DFT results

At the vdW-DF-cx level, gold monoselenide (AuSe) (space group #12) shows a formation enthalpy of -0.03 eV/atom. Measurements on AuSe (C2/m) find a formation enthalpy of -8.36 kJ/mol (with 3–5% of the gold replaced by silver, at 298 K, by solid-state galvanic cells). According to DFT-LDA, Ti10VCr (space group #189) (superlattice, 1/1 stacking) (remark: doubtful: it includes the strain energy of another functional's geometry) has a formation enthalpy of 0.18 eV/atom. At the r2SCAN meta-GGA level, Zr2Cr2Mn15 (space group Cm) shows a formation enthalpy of 0.03 eV/atom. At the SCAN level, WMo2Cr (space group P4/mmm) (remark: doubtful: it includes the strain energy of another functional's geometry) shows a formation enthalpy of 0.06 eV/atom. At the MS1 level, TiSi2O6 (space group #162) shows a formation enthalpy of -2.85 eV/atom. According to DFT (PBEsol), LaLiZn2Al (space group #44) has a formation enthalpy of -0.22 eV/atom. According to OFR2, Y2Pt4MgGa (space group #164) has a formation enthalpy of -1.07 eV/atom. According to r2SCAN+U, TbCrTeO6 (space group P-31c) has a formation enthalpy of -2.41 eV/atom. According to DFT (PBEsol), Hf2Zr4Pt3Rh3 (space group #47) (superlattice, 1/1 stacking) has a formation enthalpy of -0.97 eV/atom. At the HSE06 hybrid DFT level, ordered BaHf0.5Zr0.5O3 (space group #225) shows a formation enthalpy of -3.44 eV/atom. According to r2SCAN meta-GGA, Zr6GeTe2 (space group #189) has a formation enthalpy of -0.72 eV/atom. According to revPBE+D3, VAu2 (space group #63) has a formation enthalpy of -0.02 eV/atom. According to revTPSS, CsTa3O6(SeO3)2 (space group P-3m1) has a formation enthalpy of -2.11 eV/atom. At the RPA@r2SCAN level, LaPd2Al (space group #166) shows a formation enthalpy of -0.87 eV/atom. According to r2SCAN meta-GGA, Ni3AuH (space group #221) has a formation enthalpy of 0.07 eV/atom. At the r2SCAN meta-GGA level, Ba2Cu2US5 (space group #12) shows a formation enthalpy of -1.71 eV/atom. According to r2SCAN+U+rVV10, Al2VO5 (space group C2/c) has a formation enthalpy of -3.02 eV/atom. At the DFT (PBEsol) level, Ag2HgSiSe2Te2 (space group Cm) (Cm order with 58% unlike pairs) shows a formation enthalpy of -0.14 eV/atom. At the HSE06 hybrid DFT level, LaNiSnN (space group #129) shows a formation enthalpy of -0.70 eV/atom. According to DFT (PBEsol), YZrSb2 (space group #166) has a formation enthalpy of -0.92 eV/atom. At the r2SCAN+U level, CuNiMnO4 (space group #74) shows a formation enthalpy of -1.37 eV/atom. At the r2SCAN meta-GGA level, La4In3 (space group R-3) shows a formation enthalpy of -0.56 eV/atom. According to r2SCAN+rVV10, Al2TaSe4 (space group P-3m1) has a formation enthalpy of -0.70 eV/atom. At the SCAN level, chalcopyrite silver indium sulfide shows a formation enthalpy of -0.55 eV/atom.